| compound | symmetry | case | experimental value | method | remark | result |
|---|---|---|---|---|---|---|
| tetragonal Au3CuTi4 | P4mm, No. 99 | - | - | r²SCAN | - | colour CIELAB (L*) 81; colour CIELAB (a*) -4; colour CIELAB (b*) 11; colour CIELAB (C*) 12 |
| rhombohedral Ni2Rh7Sr3 | R-3m, No. 166 | - | - | r²SCAN | metallic, and in good metals electrons carry most of the heat | bulk over shear modulus 2.62; longitudinal sound speed 4.71 km/s; transverse sound speed 2.37 km/s; mean sound speed 2.66 km/s; Debye temperature 304 K; minimum lattice thermal conductivity 0.78 W/(m K) |
| Ti2CO | P-3m1 | on the lattice of Ti2CN | - | LDA | - | density of states within about 0.4 eV of the Fermi level 0.459 states/eV per atom |
| cubic Nb6SnV | Pm-3, No. 200 | - | - | r²SCAN | - | energy of formation -0.1 eV/atom |
| cubic Laves phase EuIr2 | - | - | - | r2SCAN+U | - | mean spins with what they induce (Eu) 6.32 μB |
| rhombohedral Bi4Se | R-3m, No. 166 | - | - | r2SCAN+D4 | - | bulk modulus 31 GPa |
| orthorhombic perovskite LaNO2Ti | Imma, No. 74 | - | - | r²SCAN | - | volume 12 Å³/atom |
| Au3InTiTe4 | P-43m | - | - | r2SCAN+rVV10 | - | volume 31 Å³/atom |
| orthorhombic Al2BIn2Sb5 | Imm2, No. 44 | - | - | PET-OMat-S (machine-learned potential) | - | lowest optical phonon at the zone centre (negative if imaginary) 41.69 cm⁻¹ |
| triclinic O12Pb5Sn3 | P1, No. 1 | under biaxial strain of +1% in the (001) plane | - | PBEsol | doubtful | mean electronic relative permittivity 7.452; long-wavelength refractive index (mean over directions) 2.730 |
| rhombohedral AlPd3Zn3 | R-3m, No. 166 | - | - | r²SCAN | - | field gradient Vzz (Pd) 6.80 ×10²¹ V/m²; field gradient's asymmetry (Pd) 0.26; quadrupole coupling size (Pd) 109 MHz; highest NQR line (Pd) 32.1 MHz; field gradient Vzz (Zn) 6.86 ×10²¹ V/m²; field gradient's asymmetry (Zn) 0.03 |
| monoclinic La2O6RhY | P21/c, No. 14 | self-trapped hole (STH) | - | r²SCAN | - | trapping energy 0.46 eV; level above valence band 1.14 eV; distortion energy 0.68 eV; hopping barrier 0.14 eV |
| orthorhombic ordered ZrMoAl0.75Ga0.25 | Amm2, No. 38 | under biaxial strain of +2.4% in the (001) plane | - | PET-OMat-S (machine-learned potential) | - | energy relative to the unstrained cell 16.68 meV/atom; mean in-plane stress, positive in tension 5.835 GPa |
| tetragonal AuNa2 | I4/mcm, No. 140 | - | - | r2SCAN + spin-orbit coupling | The undoped crystal's own electrons and holes change the coefficient by 10 μV/K or more up to 10²¹ per cm³ at 300 K, up to 10²¹ at 600 K and up to 10²¹ at 900 K, and the second set's often at heavier doping and lower temperature too. Those values, of which some even have their sign reversed, hang on the overlap, and on giving electrons and holes the same relaxation time. r2SCAN can close a real gap | undoped Seebeck coefficient (300 K) -2 μV/K; undoped Seebeck coefficient (600 K) -4 μV/K; undoped Seebeck coefficient (900 K) -5 μV/K |
| orthorhombic Ag2HgS4Si | Pmn21, No. 31 | - | - | r²SCAN | - | elastic constant (C44) 12.9 GPa; elastic constant (C55) 14.8 GPa; elastic constant (C66) 13.5 GPa |
| otavite (CCdO3) | - | - | bulk modulus 97 GPa (calcite structure, powder, 300 K, high-pressure energy-dispersive XRD) | r²SCAN | - | bulk modulus 106 GPa |